r2SCAN gives NbWS4 in Cm a near-Fermi-level density of states (DOS, window half-width ≈ 0.2 eV) of 0.406 states/eV per atom.

LDA predicts that Ta2WCu in P4/mmm has a near-Fermi-level density of states (DOS, window half-width ≈ 0.2 eV) of 0.851 states/eV per atom and a mean Fermi velocity ⟨v$_{F}$⟩ of 3.279 10⁵ m/s.

PW91 predicts that delta-TiH2 in Fm-3m has a near-Fermi-level density of states (DOS, window half-width ≈ 0.2 eV) of 0.569 states/eV per atom and a mean Fermi velocity ⟨v$_{F}$⟩ of 1.932 10⁵ m/s.

PBEsol predicts that NbTi2C3 in P-3m1 has a near-Fermi-level density of states (DOS, window half-width ≈ 0.2 eV) of 0.277 states/eV per atom, an orientationally averaged unscreened plasma frequency of 5.036 eV, an in-plane Drude plasma frequency of 4.854 eV, an ω$_{p}$ ∥ c of 5.383 eV, a product of resistivity and electron mean free path, averaged over directions of 11.96 10⁻¹⁶ Ω m² and a bulk resistivity × MFP, basal plane of 12.98 10⁻¹⁶ Ω m².

PBE gives TaIr2Al in P4/mmm a near-Fermi-level density of states (DOS, window half-width ≈ 0.2 eV) of 0.416 states/eV per atom and a mean Fermi velocity ⟨v$_{F}$⟩ of 7.137 10⁵ m/s.

LDA gives CsCl-type ScAu a near-Fermi-level density of states (DOS, window half-width ≈ 0.2 eV) of 0.776 states/eV per atom and a mean Fermi velocity ⟨v$_{F}$⟩ of 5.170 10⁵ m/s.

PBEsol gives Cu3Au-type Pt$_{3}$Sn a near-Fermi-level density of states (DOS, window half-width ≈ 0.2 eV) of 0.296 states/eV per atom, a mean Fermi velocity ⟨v$_{F}$⟩ of 3.161 10⁵ m/s, an orientationally averaged unscreened plasma frequency of 2.357 eV and a product of resistivity and electron mean free path, averaged over directions of 30.42 10⁻¹⁶ Ω m².

LDA predicts that Ba (elemental barium) in Im-3m, no. 229 has a near-Fermi-level density of states (DOS, window half-width ≈ 0.2 eV) of 1.229 states/eV per atom, a mean Fermi velocity ⟨v$_{F}$⟩ of 3.944 10⁵ m/s, an orientationally averaged unscreened plasma frequency of 3.562 eV and a product of resistivity and electron mean free path, averaged over directions of 20.09 10⁻¹⁶ Ω m².

PBEsol predicts that rock-salt NbC in Fm-3m has a near-Fermi-level density of states (DOS, window half-width ≈ 0.2 eV) of 0.361 states/eV per atom, a mean Fermi velocity ⟨v$_{F}$⟩ of 8.205 10⁵ m/s, a G$_{Hill}$ of 213.7 GPa, an isotropic Young's modulus in the Voigt–Reuss–Hill (VRH) scheme of 524.9 GPa, a second-order elastic constant C$_{11}$ of 718.8 GPa and a second-order elastic constant C$_{12}$ of 123.3 GPa. Measurements on it find a shear modulus of 188 GPa (B1, 300 K), a Young's modulus of 580 GPa, a C11 of 620 GPa (rock salt, single crystal) and a C12 of 200 GPa (rock salt, single crystal).

LDA predicts that B2 cobalt monoaluminide has a near-Fermi-level density of states (DOS, window half-width ≈ 0.2 eV) of 0.432 states/eV per atom and a mean Fermi velocity ⟨v$_{F}$⟩ of 3.239 10⁵ m/s.

rVV10 predicts that a sheet of NbS2 (two layers, parallel, S over a deeper S) has a near-Fermi-level density of states (DOS, window half-width ≈ 0.2 eV) of 0.649 states/eV per atom and a binding energy per unit area between the two layers of 0.469 J/m^2.

PBEsol predicts that CuZnSSe in P3m1, no. 156 (+1% biaxial strain in the (10-10) plane) has a near-Fermi-level density of states (DOS, window half-width ≈ 0.2 eV) of 0.486 states/eV per atom and a mean Fermi velocity ⟨v$_{F}$⟩ of 3.846 10⁵ m/s.

r2SCAN gives TaSiC$_{2}$ in P3m1, no. 156 a near-Fermi-level density of states (DOS, window half-width ≈ 0.2 eV) of 0.450 states/eV per atom, a mean Fermi velocity ⟨v$_{F}$⟩ of 3.400 10⁵ m/s, an orientationally averaged unscreened plasma frequency of 3.740 eV, an in-plane Drude plasma frequency of 3.805 eV, an ω$_{p}$ ∥ c of 3.606 eV and a product of resistivity and electron mean free path, averaged over directions of 14.52 10⁻¹⁶ Ω m².

WC predicts that RuCu$_{2}$Al in Fm-3m, no. 225 has a near-Fermi-level density of states (DOS, window half-width ≈ 0.2 eV) of 0.629 states/eV per atom and a mean Fermi velocity ⟨v$_{F}$⟩ of 3.566 10⁵ m/s.

PBE predicts that V in Im-3m (+1.5% biaxial strain in the (110) plane) has a near-Fermi-level density of states (DOS, window half-width ≈ 0.2 eV) of 1.810 states/eV per atom, a mean Fermi velocity ⟨v$_{F}$⟩ of 3.829 10⁵ m/s, an orientationally averaged unscreened plasma frequency of 7.978 eV, a product of resistivity and electron mean free path, averaged over directions of 3.544 10⁻¹⁶ Ω m², an elastic strain energy of 3.009 meV atom⁻¹ and a mean in-plane stress σ$_{∥}$ (positive = tensile) of 2.244 GPa. Experiment gives unstrained V (Im-3m) a plasma energy of 5.29 eV (from infrared Drude fit, optical).

WC gives alpha-Ti in P63/mmc (-3.6% biaxial strain in the (0001) plane) a near-Fermi-level density of states (DOS, window half-width ≈ 0.2 eV) of 1.071 states/eV per atom, an orientationally averaged unscreened plasma frequency of 3.693 eV, an in-plane Drude plasma frequency of 3.496 eV, an ω$_{p}$ ∥ c of 4.060 eV, a product of resistivity and electron mean free path, averaged over directions of 12.16 10⁻¹⁶ Ω m² and a bulk resistivity × MFP, basal plane of 14.19 10⁻¹⁶ Ω m². When unstrained Ti (P63/mmc) is measured, the plasma energy is 2.52 eV (Drude fit by eye to infrared optical constants).